DFT results

Formula & Space group & Case & experiment & Method & Mean atomic volume [Å³/atom] \\
\hline
SiC & No. 44 & - & SiC (R3m): volume 10.33 Å³/atom (diffraction) & PET-MAD-S 1.6 (machine-learned potential) & 10.7 \\
Mg$_4$AlNbO$_8$ & No. 216 & - & - & LDA & 10.2 \\
SrPt$_2$Sb$_2$ & No. 12 & - & - & r2SCAN & 24.1 \\
BaPdZn$_2$Al & No. 44 & 2 GPa & - & r2SCAN & 21.2 \\
Nb$_2$ZnC & No. 194 & (10$\bar{1}$0)-plane biaxial strain: -1% & - & WC & 14.1 \\
KNiO6I & P312 & -1.2% uniaxial strain along [0001] & - & PET-OMat-S (machine-learned potential) & 14.8 \\
Rb7Li5Cd3Mn2Fe2S14 & Cm & - & - & r2SCAN+rVV10 & 23.3 \\
Ge$_2$Se & No. 63 & - & - & r2SCAN+D4 & 24.8 \\
Mn$_2$Pt$_5$Al & No. 65 & - & - & r2SCAN & 14.8 \\
Zr$_4$SnC$_2$As & No. 187 & - & - & AM05 & 16.8 \\
Na$_2$MnO$_3$ & No. 12 & - & - & r2SCAN & 10.2 \\
Cs2CaCd2Se4 & C2/m & - & - & r2SCAN & 32.5 \\
In2Al2N3As & P-4m2 & - & - & r2SCAN & 15.4 \\
Ti2BTe & R-3m & - & - & WC & 16.1 \\
CdThBr$_6$ & No. 12 & - & - & r2SCAN+D3(BJ) & 33.7 \\
Na2Ti4O9 & P21/m & - & - & r2SCAN+rVV10 & 12.5 \\
InNb$_2$N$_3$ & No. 187 & nonmagnetic calculation & - & r2SCAN & 12.8 \\
KLiTlSb & R3m & - & - & LDA & 29.4 \\
Ba$_2$SrZr$_2$SnO$_9$ & No. 164 & - & - & HSE06 & 14.3 \\
Cu3Au4Zn & I4/mmm & - & - & r2SCAN & 14.8 \\
Sc$_2$TeO$_6$ & No. 150 & - & - & r2SCAN+rVV10 & 11.8 \\
Pb$_2$MgIrO$_6$ & No. 12 & - & - & HSE06 & 12.5 \\
MgLaAg$_2$ & No. 225 & - & - & WC & 22.9 \\
Sc$_2$Zr & No. 12 & - & - & r2SCAN & 24.2 \\